Calculated properties

crystal; symmetry; system; theory; volume [Å³/atom]; experimental value
MoP; P-6m2; at 4 GPa; PBEsol; 14; MoP (P-6m2) at ambient pressure: volume 14.35 Å³/atom (diffraction)
hexagonal diamond Si; P63/mmc; at 8 GPa; PBE; 19; Si (Fd-3m) at ambient pressure: volume 20.02 Å³/atom (diffraction)
KCuNiSe2; I-4m2; -; r2SCAN; 21; -
MgS2; Pnnm; -; r2SCAN; 19; -